Calculations on C₈H₂₀ClLiO₈ (space group C2/c) with HSE06 hybrid DFT yield a theoretical band gap of 7.57 eV.

Calculations on PbAg₂GeS₄ (space group Ama2) with HSE06 hybrid DFT yield a theoretical band gap of 2.31 eV. In experiments on it, the band gap is 1.68 eV (orthorhombic).

With HSE06 hybrid DFT, we obtain for CaCsRbH₄ (space group I4mm) a theoretical band gap of 4.19 eV.

With DD-RSH-CAM, we obtain for KCl₂ (space group I4/mmm) a theoretical band gap of 6.94 eV.

Calculations on 6R-calcium digermanide (space group R3̄m) with r2SCAN meta-GGA yield a theoretical band gap of 0.00 eV.

Calculations on YNaTe₄O₁₀ (space group P4₂/nbc) (r²SCAN-relaxed geometry) with r2SCAN0 yield a theoretical band gap of 5.54 eV.

With HSE06 hybrid DFT, we obtain for Ag2GeS3 (space group Cmc21) a theoretical band gap of 1.64 eV. As measured, Ag2GeS3 (Cmc21) has an optical gap of 2.04 eV (extrapolated as for an indirect gap, at an unstated temperature, by diffuse reflectance, on a polycrystalline sample).

Calculations on CeMnGe (space group P4/nmm) with HSE06 hybrid DFT yield a theoretical band gap of 0.00 eV.

Calculations on EuRb₂Cl₅ (space group Pnma) with r2SCAN+rVV10 yield a theoretical band gap of 0.38 eV.

With vdW-DF2, we obtain for Hg₂ZnMgSeTe₃ (space group Pm) a theoretical band gap of 0.00 eV.

Calculations on Be₂HgMgTe₄ (space group P3m1) (cell parameters taken from CdHgBe₂Te₄) with HSE06 hybrid DFT yield a theoretical band gap of 1.55 eV.

Calculations on PuLa₂Tl₃Te₆ (space group C2/m) with HSE06 hybrid DFT yield a theoretical band gap of 1.41 eV.

Calculations on lithium tetrachloroaurate (space group C2/c) with r2SCAN meta-GGA yield a theoretical band gap of 2.07 eV.

With HSE06 hybrid DFT, we obtain for RbK₂OBr (space group P4/mmm) a theoretical band gap of 1.81 eV.

With HSE06 hybrid DFT, we obtain for In₃NiLa₄ (space group Pmm2) a theoretical band gap of 0.00 eV.

Calculations on AgC₅N₆H₃ (space group P2₁/c) with r2SCAN meta-GGA yield a theoretical band gap of 1.61 eV.

Calculations on potassium hexachloroplatinate (space group I4/m) with HSE06 hybrid DFT yield a theoretical band gap of 3.08 eV.

With HSE06 hybrid DFT, we obtain for cerium tetrabromide (space group P2/c) a theoretical band gap of 2.18 eV.

With HSE12+SOC, we obtain for RhYC₂ (space group C2) a theoretical band gap of 0.00 eV.

Calculations on C₆H₁₈Si₂Te (space group C2/c) with HSE06 hybrid DFT yield a theoretical band gap of 4.92 eV.

Calculations on SnV₄C₂P (space group P6̄m2) with r2SCAN meta-GGA yield a theoretical band gap of 0.00 eV.

Calculations on GaNiTa (space group F4̄3m) with HSE06 hybrid DFT yield a theoretical band gap of 0.46 eV.

With vdW-DF-cx, we obtain for ZrIn₂Cl₆ (space group P3̄1m) (P = 1.5 GPa) a theoretical band gap of 1.77 eV.

With revTPSS, we obtain for zinc-blende cadmium telluride a theoretical band gap of 0.90 eV. In experiments on it, the band gap is 1.5 eV (bulk).

With HSE06 hybrid DFT, we obtain for ZnLa₃O₆ (space group Cmc2₁) a theoretical band gap of 0.72 eV.

With PBE0, we obtain for iron oxychloride (space group Pmmn) (using the Hubbard-U-corrected r2SCAN-rVV10 structure) a theoretical band gap of 3.68 eV. Experimentally, FeOCl (Pmmn) has a band gap of 1.9 eV.

With HSE06 hybrid DFT, we obtain for smithsonite (zinc carbonate) (space group R3̄c) a theoretical band gap of 5.76 eV.

With HSE06 hybrid DFT, we obtain for Ba3FeN3 (space group P63/m) a theoretical band gap of 0.28 eV.

Calculations on PtCoF₆ (space group R3̄) with HSE06 hybrid DFT yield a theoretical band gap of 3.50 eV.

Calculations on chalcopyrite zinc tin phosphide with HSE06 hybrid DFT yield a theoretical band gap of 1.69 eV. As measured, it has a band gap of 1.66 eV (298 K, direct).

With HSE06 hybrid DFT, we obtain for Cs₂GeI₂Br₂ (space group I4/mmm) a theoretical band gap of 1.31 eV.

Calculations on KNaO (space group P4/nmm) with DD-RSH-CAM yield a theoretical band gap of 5.39 eV.